Task: estimate the r2SCAN+rVV10, against HSE06's band edges result for interstitial H in RbBa2Sb5 [Cmc21].
Answer: defect's deepest level, from the nearer band edge 0.26 eV, defect's donor level, below the conduction-band bottom 0.39 eV, defect's acceptor level, above the valence-band top 0.26 eV and formation energy of interstitial H⁺ at the valence-band top 1.13 eV

Q: What does r2SCAN give for cubic CaTa₂O₆ [Fm-3m, #225]?
A: The volume is 13.5 Å³ per atom.
In experiments on CaTa2O6 (Pnma), the volume is 12.41 Å³/atom (diffraction).

Task: estimate the r2SCAN+rVV10 result for monoclinic K₃PrY₂Te₆ [C2/m, #12].
Answer: electron density of states mass 1.4 m_e, effective density of conduction states at 300 K 4e+19 per cm³, distance to the next conduction band 0.22 eV, hole mass 0.55 m_e, hole density of states mass 1.0 m_e and effective density of valence states at 300 K 2.5e+19 per cm³

Q: What does r2SCAN give for orthorhombic TiRuSi [Pnma, #62] (-1% uniaxial deformation along [010])?
A: The energy relative to the unstrained cell is 0.697 meV/atom and the uniaxial stress, positive in tension is -1.452 GPa.

Task: estimate the PBE0 result for substitutional carbon on the nitrogen site next to a vacancy on the aluminum sublattice (CN–VAl) in wurtzite AlN [P6₃mc, #186] (remark: C_N–v_Al(+4) can rearrange into a lower defect; C_N–v_Al(+4) may not be converged; C_N–v_Al can rearrange into a lower defect; v_Al can rearrange into a lower defect).
Answer: binding energy (positive if they attract) (C_N(+3) + v_Al(+1) → C_N–v_Al(+4)) 7.16 eV

Q: What does r2SCAN give for tetragonal Rb₂HfMoN₄ [I-4, #82]?
A: The electron effective mass is 0.76 electron masses.

Task: estimate the r2SCAN result for orthorhombic HgZnS₂ [Pmc2₁, #26].
Answer: largest Pockels coefficient 6.96 pm/V, largest n3r 128 pm/V and largest n3r over the permittivity along the field 9.07 pm/V

Task: estimate the HSE06 result for tetragonal RbMgTlF₄ [I4mm, #107].
Answer: computed smallest direct gap 5.351 eV

Q: What does r2SCAN give for Ca2InAlF8 [P2/m]?
A: The mean Bader basin volume (Ca) is 12.6 Å³, the mean Bader basin volume (In) is 26.5 Å³, the mean Bader basin volume (Al) is 3.1 Å³ and the mean Bader basin volume (F) is 15.5 Å³.

Task: estimate the r2SCAN result for a neutral Al vacancy in AgCuAl2S4 [I-42m] (Al-rich).
Answer: unrelaxed formation energy 5.26 eV

Q: What does PBEsol give for tetragonal Sr₂NiO₃Cl [P4/nmm, #129]?
A: The transverse speed of sound in a polycrystal is 2.897 km/s and the elastic Debye temperature is 388.5 K.

Task: estimate the PET-MAD-S 1.6 (machine-learned potential) result for wurtzite BeTe [P6₃mc, #186].
Answer: volume 22.7 Å³ per atom

Q: What does r2SCAN+rVV10 give for tetragonal CdBe₄Te₅ [I-4m2, #119] (at 600 kelvin)?
A: The frequency below which heat is carried in 100 nm grains (50%) is 79 cm-1 and the frequency below which heat is carried in 100 nm grains (90%) is 122 cm-1.

Task: estimate the HSE06+D3 result for an ultrathin sheet of ZrSeHI (bilayer, 180° twist, Se on top of H).
Answer: computed band gap 0.93 eV

Q: What does r2SCAN+U give for monoclinic ZnCoSi₂O₆ [C2/c, #15]?
A: The Neel temperature is 6.8 K, the mean field temperature is 12 K, the Curie Weiss temperature is 5.7 K, the magnon bandwidth is 3.5 meV and the fastest magnon speed is 0.38 km/s.

Task: estimate the r2SCAN+rVV10 result for tetragonal PbCdBr₄ [I4₁/a, #88].
Answer: magnetic moment 0.00 μB per atom